At the optB86b-vdW level, trigonal Ge2As2Te5 (P-3m1, trigonal) shows a net moment of 0.00 μB/atom.
At the PBEsol+U level, CdLa2VO6 (R-3) (on the lattice of MgLa2VO6) shows a calculated band gap of 1.49 eV.
At the r2SCAN with HSE06 band edges level, Cu on C's site in C (Fd-3m) (in the growth that favours it most) shows a formation energy with Fermi level in mid gap of 9.43 eV.
According to r2SCAN+U, monoclinic CrLiF4 (P2_1/c, monoclinic) has a net moment of 0.00 μB/atom.
According to r²SCAN, orthorhombic AlZnGe2As4 (Fmm2, orthorhombic) has a bulk modulus of 62 GPa.
According to r2SCAN+rVV10, orthorhombic HfMg2Te4 (Cmmm, orthorhombic) has a volume of 29.1 Å³/atom.
Measurements on MgH2 (P42/mnm) find a volume of 10.27 Å³/atom (diffraction). At the LDA level, gamma-MgH2 (Pbcn) (started as Pbcn) shows a volume of 9.5 Å³/atom.
According to r2SCAN with HSE06 band edges, O on F's site in Sc(TeO3)F (Pnna) (remark: further charges may be stable) has a transition level above valence band (0/-1) of 1.14 eV and a transition level below conduction band (0/-1) of 3.46 eV.
According to r²SCAN, the (010) surface of Sr4LaO(BO3)3 (Cm) (remark: from the mean of two faces 0.4 eV apart; a learned potential puts a cut that couldn't be used 0.28 J/m² lower) has a surface semilocal electron affinity of 0.77 eV and a surface semilocal ionisation energy of 5.39 eV.
According to r²SCAN, orthorhombic MnNb3B7 (Cmcm, orthorhombic) has an energy of formation of -0.68 eV/atom.
At the r2SCAN with HSE06 band edges level, a hydrogen interstitial defect (H_{i}) in orthorhombic In2GeS4 (Pnma, orthorhombic) (Δμ at the growth limit of lowest defect ΔHf) shows a formation energy with Fermi level in mid gap of 1.19 eV.
According to GGA-PBEsol, vacancy-ordered double perovskite Cs2PbCl6 (Fm-3m) has a lowest optical phonon at the zone centre (negative if imaginary) of 45.33 cm⁻¹.
According to SCAN+rVV10, MgZnSe2 (R-3m) (remark: doubtful) has a hole mass (harmonic mean over directions) of 0.565 m_e.
Measurements on Lu (P63/mmc) find a shear modulus of 27.1 GPa, a Young's modulus of 68.6 GPa (CRC handbook value), a density of 9.85 g/cm³ (at STP) and a bulk modulus of 48 GPa (polycrystal, 298 K). Measurements on Lu (hcp, P63/mmc) find a Poisson's ratio of 0.261 (300 K). According to r²SCAN, Lu (R-3m) has a shear modulus of 34.0 GPa, a Young's modulus of 82.0 GPa, a Poisson ratio of 0.21, a density of 10 g/cm³, a hydrostatic bulk modulus of 46.4 GPa and a universal anisotropy index of 0.16.
According to r2SCAN+rVV10 on a learned potential's paths, migration of the tellurium interstitial in tetragonal ZnCdTe2 (P-4m2, tetragonal) (path: the easiest) has a migration barrier of 0.22 eV.
According to r2SCAN+rVV10, monoclinic ZrSeS2 (P2_1/m, monoclinic) has an energy above hull of 54 meV/atom, a cohesive energy of 5.04 eV/atom and a density of 4.37 g/cm³.
According to the study of a defect (r2SCAN, against HSE06's band edges), Cu on Zn's site in Zn2AlVN4 (Pc) has a defect's formation energy in mid-gap, under the growth that favours it of 2.32 eV.
At the r2SCAN+rVV10 level, amorphous C:H (43 at.% H, 1.752 g/cm3) (remark: a learned potential made the glass; this method failed its lab check; its conductivities tend to be low) shows a Allen-Feldman thermal conductivity (600 K) of 1.29 W/(m K).
According to r²SCAN, Sc2Ni3P4 (P-4m2) has a permittivity at 633 nm (ε1) of 3.4 and a permittivity at 633 nm (ε2) of 17.
According to r2SCAN with hybrid band edges, a-LaO0.91N0.39 in contact with 4H-SiC (remark: a learned potential made the glass; this method failed a lab check: barrier for electrons) has an electron barrier of -0.425 eV.
According to r2SCAN+U, monoclinic NiCdGe2O6 (C2/c, monoclinic) has an energy of formation of -1.70 eV/atom.
According to r²SCAN, rhombohedral Cu2Ni15Sc2 (R-3m, rhombohedral) has a density of 8.09 g/cm³, an energy above competing phases of 38 meV/atom, a cohesive energy of 4.64 eV/atom and a states at Fermi level of 1.02 per eV per atom.
According to r2SCAN+rVV10, Mn2HfTe4 (C2/m) has a rms displacement at 298 K (Te, a) of 0.102 Å, a rms displacement at 298 K (Te, b) of 0.101 Å and a rms displacement at 298 K (Te, c) of 0.098 Å.
At the r2SCAN+rVV10 level, tetragonal TiNi5S2 (I4/mmm, tetragonal) shows a density of states within about 0.2 eV of the Fermi level of 0.584 states/eV per atom.